Calculated properties

Crystal & Space group & Case & Theory & Volume per atom [Å^3/atom] & expt. \\
\hline
Au2Cs3Br & #71 & under 3 GPa & vdW-DF3-opt2 & 37 & - \\
HfPuLiS4 & #74 & - & r2SCAN meta-GGA & 24 & - \\
AlYSe2 & #166 & - & r²SCAN+rVV10 & 26 & - \\
ZnCuCa & #74 & - & N12 & 18 & - \\
PuPdNiO6 & #163 & - & r²SCAN+U & 11 & - \\
TaO2 & P21/c & - & r2SCAN meta-GGA & 12 & TaO2 (I41/a): volume 11.31 Å³/atom (diffraction) \\
ScSbO4 & #65 & - & r²SCAN+rVV10 & 12 & - \\
NiPdIn2 & Pmm2 & -1% biaxial strain in the (001) plane & MACE-MPA-0 (machine-learned potential) & 17 & - \\